Simulation summary

NbWRhAl (P4mm, tetragonal) | DFT-PBEsol | lowest optical phonon at the zone centre (negative if imaginary) 95.64 cm⁻¹
LaRhSi3 (I4mm, tetragonal), strained +3.6% in shear between [100] and [001] | DFT-PBEsol | lowest optical phonon at the zone centre (negative if imaginary) 127.5 cm⁻¹
hexagonal close-packed lutetium, (0001) plane strained biaxially by +2% | DFT (r2SCAN) | lowest optical phonon at the zone centre (negative if imaginary) 69.63 cm⁻¹ | resistivity from phonons at 300 K (in the basal plane) 66.32 μΩ cm | resistivity from phonons at 300 K (along c) 29.54 μΩ cm | electron-phonon coupling constant λ 0.579 | electrons' mean free path at 300 K 2.555 nm; vs measured: unstrained Lu (P63/mmc): resistivity = 76.6 μΩ cm (in the basal plane, 295 K, handbook value), resistivity = 34.7 μΩ cm (along c, 295 K, handbook value), electron–phonon coupling constant = 0.31
InGaPAs (P3m1, trigonal) | DFT-PBEsol | lowest optical phonon at the zone centre (negative if imaginary) 51.96 cm⁻¹
L11 PtCu (R-3m, rhombohedral), +1.5% axial strain in the [0001] direction | DFT-PBEsol | lowest optical phonon at the zone centre (negative if imaginary) 109.4 cm⁻¹ | resistivity from phonons at 300 K (in the basal plane) 2.816 μΩ cm | resistivity from phonons at 300 K (along c) 4.735 μΩ cm | electron-phonon coupling constant λ 0.147 | electrons' mean free path at 300 K 27.25 nm
GaBP2 (P3m1, trigonal), (0001) plane strained biaxially by -0.8% | PBE+D3(BJ) | lowest optical phonon at the zone centre (negative if imaginary) 109.5 cm⁻¹
TaNbC2 (P-6m2, hexagonal) | DFT-PBEsol | lowest optical phonon at the zone centre (negative if imaginary) 118.2 cm⁻¹
CuTaW2 (P4mm, tetragonal) | SevenNet-0 (machine-learned potential) | lowest optical phonon at the zone centre (negative if imaginary) 77.74 cm⁻¹
InAl2P2As (I-4m2, tetragonal), (001) plane strained biaxially by -3% | DFT-PBEsol | lowest optical phonon at the zone centre (negative if imaginary) 74.41 cm⁻¹ | mean lattice thermal conductivity at 300 K 23.94 W/(m K) | lattice thermal conductivity across the c axis at 300 K 27.27 W/(m K) | mean lattice thermal conductivity at 300 K with a single isotope of each element 23.99 W/(m K)
hcp zirconium, at p = 4 GPa | EAM (force field) | lowest optical phonon at the zone centre (negative if imaginary) 78.85 cm⁻¹
HfNiGe (F-43m, cubic), (001) plane strained biaxially by +2% | DFT-PBE | lowest optical phonon at the zone centre (negative if imaginary) 173.8 cm⁻¹
MoNbSi (P3m1, trigonal) | DFT (r2SCAN) | lowest optical phonon at the zone centre (negative if imaginary) 124.5 cm⁻¹
Ta2WCN2 (P3m1) | DFT-PBEsol | lowest optical phonon at the zone centre (negative if imaginary) 130.5 cm⁻¹
WSiAs (P4/nmm) | PET-MAD-S 1.6 (machine-learned potential) | lowest optical phonon at the zone centre (negative if imaginary) 116.3 cm⁻¹
TiRuPtSi2 (I-4m2, tetragonal), at the lattice parameters of ZrRuPtSi2 | DFT (r2SCAN) | lowest optical phonon at the zone centre (negative if imaginary) 51.79 cm⁻¹
SnSi4Ge5 (I-4m2) | DFT (LDA) | lowest optical phonon at the zone centre (negative if imaginary) 57.31 cm⁻¹
TaNb2CN2 (P-6m2, hexagonal) | DFT-PBEsol | lowest optical phonon at the zone centre (negative if imaginary) 134.1 cm⁻¹ | resistivity from phonons at 300 K (in the basal plane) 12.80 μΩ cm | resistivity from phonons at 300 K (along c) 79.25 μΩ cm | electron-phonon coupling constant λ 0.282 | electrons' mean free path at 300 K 8.116 nm
NiAs-type PtSn (P63/mmc, hexagonal), at p = 4 GPa | DFT (LDA) | lowest optical phonon at the zone centre (negative if imaginary) 85.53 cm⁻¹
arsenic selenide (C2/m, monoclinic) | PBE+D3(BJ) | lowest optical phonon at the zone centre (negative if imaginary) 53.07 cm⁻¹
TaZr2TiN4 (P4/mmm) | PET-OMat-S (machine-learned potential) | lowest optical phonon at the zone centre (negative if imaginary) 88.95 cm⁻¹
YbMg2Sb2 (P-3m1, trigonal), (0001) plane strained biaxially by +0.75% | PET-OMat-S (machine-learned potential) (remark: doubtful: it relaxed to a cell whose proportions differ from the given one's by over 8%) | lowest optical phonon at the zone centre (negative if imaginary) 84.14 cm⁻¹
RuWMo2 (Fm-3m, cubic) | DFT (r2SCAN) | lowest optical phonon at the zone centre (negative if imaginary) -79.61 cm⁻¹
Zn2SSe (P-4m2, tetragonal), (001) plane strained biaxially by +4.5% | DFT-PBEsol | lowest optical phonon at the zone centre (negative if imaginary) 80.12 cm⁻¹
Zr2Mo2CN (I-4m2, tetragonal) | DFT (r2SCAN) | lowest optical phonon at the zone centre (negative if imaginary) 114.7 cm⁻¹